Simulation summary

[r²SCAN] antiperovskite Lu3InN (space group Pm-3m): electron-phonon coupling strength = 0.22, share of the total EPC constant due to the three lowest-frequency phonon branches = 16 %, T_c = 0.00 K, superconducting Tc from anisotropic theory = 0.00 K, Sommerfeld constant γ including the electron-phonon factor (1 + λ) = 5.3 mJ/(K² mol of formula units), spin-summed density of states at the Fermi energy = 0.37 per eV per atom
[r²SCAN] Mg3Ru2 (space group P4132): electron-phonon coupling strength = 0.26, share of the total EPC constant due to the three lowest-frequency phonon branches = 5 %, T_c = 0.00 K, superconducting Tc from anisotropic theory = 0.00 K, Sommerfeld constant γ including the electron-phonon factor (1 + λ) = 5.8 mJ/(K² mol of formula units), spin-summed density of states at the Fermi energy = 0.39 per eV per atom
[r²SCAN] InPd2Tm (space group No. 225): electron-phonon coupling strength = 0.51, share of the total EPC constant due to the three lowest-frequency phonon branches = 57 %, superconducting T_c without 4f moments = 0.66 K, anisotropic superconducting T_c neglecting 4f magnetic moments = 0.73 K, McMillan T_c neglecting 4f magnetic moments = 0.76 K, superconducting T_c^AD with 4f magnetism ignored = 0.78 K
[r²SCAN] ZrHfC2 (space group No. 166): electron-phonon coupling strength = 0.19, share of the total EPC constant due to the three lowest-frequency phonon branches = 22 %, T_c = 0.00 K, superconducting Tc from anisotropic theory = 0.00 K, Sommerfeld constant γ including the electron-phonon factor (1 + λ) = 1.4 mJ/(K² mol of formula units), spin-summed density of states at the Fermi energy = 0.12 per eV per atom
[r²SCAN] Heusler InTiNi2: electron-phonon coupling strength = 0.66, share of the total EPC constant due to the three lowest-frequency phonon branches = 62 %, T_c = 2.4 K, superconducting Tc from anisotropic theory = 2.7 K, T_c^McMillan = 2.7 K, critical temperature T_c estimated with the Allen–Dynes equation = 2.8 K
[GGA-PBEsol] AlCo2Gd2 (space group No. 71): electron-phonon coupling strength in the minority spin channel = 0.50, λ_tr (minority spin) = 0.47
[PBEsol + spin-orbit coupling] Zr4Sb2AsP (space group No. 164): electron-phonon coupling strength = 0.15, share of the total EPC constant due to the three lowest-frequency phonon branches = 21 %, T_c = 0.00 K, superconducting Tc from anisotropic theory = 0.00 K, Sommerfeld constant γ including the electron-phonon factor (1 + λ) = 6.2 mJ/(K² mol of formula units), spin-summed density of states at the Fermi energy = 0.28 per eV per atom
[r²SCAN] PtGe2 (space group No. 58): electron-phonon coupling strength = 0.45, share of the total EPC constant due to the three lowest-frequency phonon branches = 41 %, T_c = 0.52 K, superconducting Tc from anisotropic theory = 0.58 K, T_c^McMillan = 0.63 K, critical temperature T_c estimated with the Allen–Dynes equation = 0.64 K
[r²SCAN] tetragonal SnP: electron-phonon coupling strength = 0.37, share of the total EPC constant due to the three lowest-frequency phonon branches = 42 %, T_c = 0.16 K, superconducting Tc from anisotropic theory = 0.24 K, T_c^McMillan = 0.20 K, critical temperature T_c estimated with the Allen–Dynes equation = 0.20 K; vs measured: SnP (Fm-3m): superconducting temperature 2.8 K
[r²SCAN] In4Pt4Dy (space group No. 194): electron-phonon coupling strength = 0.32, share of the total EPC constant due to the three lowest-frequency phonon branches = 10 %, superconducting T_c without 4f moments = 0.00 K, anisotropic superconducting T_c neglecting 4f magnetic moments = 0.00 K, Sommerfeld constant γ including the electron-phonon factor (1 + λ) = 10 mJ/(K² mol of formula units), spin-summed density of states at the Fermi energy = 0.37 per eV per atom
[PBEsol + spin-orbit coupling] Y3SnC (space group Pm-3m): electron-phonon coupling strength = 0.22, share of the total EPC constant due to the three lowest-frequency phonon branches = 16 %, T_c = 0.00 K, superconducting Tc from anisotropic theory = 0.00 K, Sommerfeld constant γ including the electron-phonon factor (1 + λ) = 6.0 mJ/(K² mol of formula units), spin-summed density of states at the Fermi energy = 0.41 per eV per atom
[PBEsol + spin-orbit coupling] TaTi7N8 (space group No. 225): electron-phonon coupling strength = 0.81, share of the total EPC constant due to the three lowest-frequency phonon branches = 8 %, T_c = 13 K, superconducting Tc from anisotropic theory = 14 K, T_c^McMillan = 14 K, critical temperature T_c estimated with the Allen–Dynes equation = 15 K
[PBEsol + spin-orbit coupling] SnIn2Ni3 (space group No. 191): electron-phonon coupling strength = 0.20, share of the total EPC constant due to the three lowest-frequency phonon branches = 25 %, T_c = 0.00 K, superconducting Tc from anisotropic theory = 0.00 K, Sommerfeld constant γ including the electron-phonon factor (1 + λ) = 12 mJ/(K² mol of formula units), spin-summed density of states at the Fermi energy = 0.68 per eV per atom
[r²SCAN] PdCaSi (space group No. 14): electron-phonon coupling strength = 0.53, share of the total EPC constant due to the three lowest-frequency phonon branches = 28 %, T_c = 1.3 K, superconducting Tc from anisotropic theory = 1.4 K, T_c^McMillan = 1.5 K, critical temperature T_c estimated with the Allen–Dynes equation = 1.5 K
[r²SCAN] Al5Ni2Zr (space group No. 139): electron-phonon coupling strength = 0.21, share of the total EPC constant due to the three lowest-frequency phonon branches = 29 %, T_c = 0.00 K, superconducting Tc from anisotropic theory = 0.00 K, Sommerfeld constant γ including the electron-phonon factor (1 + λ) = 6.6 mJ/(K² mol of formula units), spin-summed density of states at the Fermi energy = 0.29 per eV per atom
[r²SCAN] PdAs2 (space group Pa-3): electron-phonon coupling strength = 0.10, share of the total EPC constant due to the three lowest-frequency phonon branches = 16 %, T_c = 0.00 K, superconducting Tc from anisotropic theory = 0.00 K, Sommerfeld constant γ including the electron-phonon factor (1 + λ) = 1.1 mJ/(K² mol of formula units), spin-summed density of states at the Fermi energy = 0.15 per eV per atom
[r²SCAN] AgPtPd2 (space group No. 65): electron-phonon coupling strength = 0.28, share of the total EPC constant due to the three lowest-frequency phonon branches = 50 %, T_c = 0.00 K, superconducting Tc from anisotropic theory = 0.00 K, Sommerfeld constant γ including the electron-phonon factor (1 + λ) = 12 mJ/(K² mol of formula units), spin-summed density of states at the Fermi energy = 1.02 per eV per atom
[PBEsol + spin-orbit coupling] SrIrP (space group P213): electron-phonon coupling strength = 0.26, share of the total EPC constant due to the three lowest-frequency phonon branches = 16 %, T_c = 0.00 K, superconducting Tc from anisotropic theory = 0.00 K, Sommerfeld constant γ including the electron-phonon factor (1 + λ) = 2.0 mJ/(K² mol of formula units), spin-summed density of states at the Fermi energy = 0.23 per eV per atom
[r²SCAN] Zn2Pt2La (space group No. 139): electron-phonon coupling strength = 0.49, share of the total EPC constant due to the three lowest-frequency phonon branches = 57 %, T_c = 0.40 K, superconducting Tc from anisotropic theory = 0.43 K, T_c^McMillan = 0.50 K, critical temperature T_c estimated with the Allen–Dynes equation = 0.51 K
[PBEsol + spin-orbit coupling] IrIn2 (space group Fddd): electron-phonon coupling strength = 0.66, share of the total EPC constant due to the three lowest-frequency phonon branches = 20 %, T_c = 2.1 K, superconducting Tc from anisotropic theory = 2.2 K, T_c^McMillan = 2.3 K, critical temperature T_c estimated with the Allen–Dynes equation = 2.4 K
[r²SCAN] Ga6Er (space group No. 125): electron-phonon coupling strength = 0.58, share of the total EPC constant due to the three lowest-frequency phonon branches = 28 %, superconducting T_c without 4f moments = 1.1 K, anisotropic superconducting T_c neglecting 4f magnetic moments = 2.1 K, McMillan T_c neglecting 4f magnetic moments = 1.3 K, superconducting T_c^AD with 4f magnetism ignored = 1.3 K
[PBEsol + spin-orbit coupling] Pt2LaCa (space group No. 38): electron-phonon coupling strength = 0.28, share of the total EPC constant due to the three lowest-frequency phonon branches = 35 %, T_c = 0.00 K, superconducting Tc from anisotropic theory = 0.00 K, Sommerfeld constant γ including the electron-phonon factor (1 + λ) = 6.3 mJ/(K² mol of formula units), spin-summed density of states at the Fermi energy = 0.52 per eV per atom
[PBEsol + spin-orbit coupling] Ir5Sc2P2 (space group No. 123): electron-phonon coupling strength = 0.24, share of the total EPC constant due to the three lowest-frequency phonon branches = 14 %, T_c = 0.00 K, superconducting Tc from anisotropic theory = 0.00 K, Sommerfeld constant γ including the electron-phonon factor (1 + λ) = 9.5 mJ/(K² mol of formula units), spin-summed density of states at the Fermi energy = 0.36 per eV per atom
[r²SCAN] CrB-type ScSi: electron-phonon coupling strength = 0.24, share of the total EPC constant due to the three lowest-frequency phonon branches = 33 %, T_c = 0.00 K, superconducting Tc from anisotropic theory = 0.00 K, Sommerfeld constant γ including the electron-phonon factor (1 + λ) = 2.9 mJ/(K² mol of formula units), spin-summed density of states at the Fermi energy = 0.49 per eV per atom
[r²SCAN] Au2PdMg (space group No. 123): electron-phonon coupling strength = 0.13, share of the total EPC constant due to the three lowest-frequency phonon branches = 46 %, T_c = 0.00 K, superconducting Tc from anisotropic theory = 0.00 K, Sommerfeld constant γ including the electron-phonon factor (1 + λ) = 1.9 mJ/(K² mol of formula units), spin-summed density of states at the Fermi energy = 0.18 per eV per atom
[r²SCAN] C16 NiZr2 (space group No. 140): electron-phonon coupling strength = 0.77, share of the total EPC constant due to the three lowest-frequency phonon branches = 41 %, T_c = 4.4 K, superconducting Tc from anisotropic theory = 4.6 K, T_c^McMillan = 4.8 K, critical temperature T_c estimated with the Allen–Dynes equation = 5.0 K; vs measured: superconducting temperature 1.52 K
[r²SCAN] AlNb5P2 (space group No. 140): electron-phonon coupling strength = 0.50, share of the total EPC constant due to the three lowest-frequency phonon branches = 7 %, T_c = 1.7 K, superconducting Tc from anisotropic theory = 1.8 K, T_c^McMillan = 1.9 K, critical temperature T_c estimated with the Allen–Dynes equation = 1.9 K
[r²SCAN] Zn11Y3 (space group No. 71): electron-phonon coupling strength = 0.45, share of the total EPC constant due to the three lowest-frequency phonon branches = 24 %, T_c = 0.49 K, superconducting Tc from anisotropic theory = 0.51 K, T_c^McMillan = 0.58 K, critical temperature T_c estimated with the Allen–Dynes equation = 0.59 K
[r²SCAN] NiAsSe (space group No. 198): electron-phonon coupling strength = 0.26, share of the total EPC constant due to the three lowest-frequency phonon branches = 13 %, T_c = 0.00 K, superconducting Tc from anisotropic theory = 0.00 K, Sommerfeld constant γ including the electron-phonon factor (1 + λ) = 4.6 mJ/(K² mol of formula units), spin-summed density of states at the Fermi energy = 0.52 per eV per atom
[r²SCAN] ScTe2 (space group No. 71): electron-phonon coupling strength = 0.45, share of the total EPC constant due to the three lowest-frequency phonon branches = 30 %, T_c = 0.45 K, superconducting Tc from anisotropic theory = 0.47 K, T_c^McMillan = 0.54 K, critical temperature T_c estimated with the Allen–Dynes equation = 0.55 K
[r²SCAN] Ti6CN (space group No. 163): electron-phonon coupling strength = 0.84, share of the total EPC constant due to the three lowest-frequency phonon branches = 14 %, T_c = 10 K, superconducting Tc from anisotropic theory = 11 K, T_c^McMillan = 11 K, critical temperature T_c estimated with the Allen–Dynes equation = 12 K
[r²SCAN] Ti6CN2 (space group P42/mnm): electron-phonon coupling strength = 0.32, share of the total EPC constant due to the three lowest-frequency phonon branches = 7 %, T_c = 0.00 K, superconducting Tc from anisotropic theory = 0.12 K, Sommerfeld constant γ including the electron-phonon factor (1 + λ) = 14 mJ/(K² mol of formula units), spin-summed density of states at the Fermi energy = 0.49 per eV per atom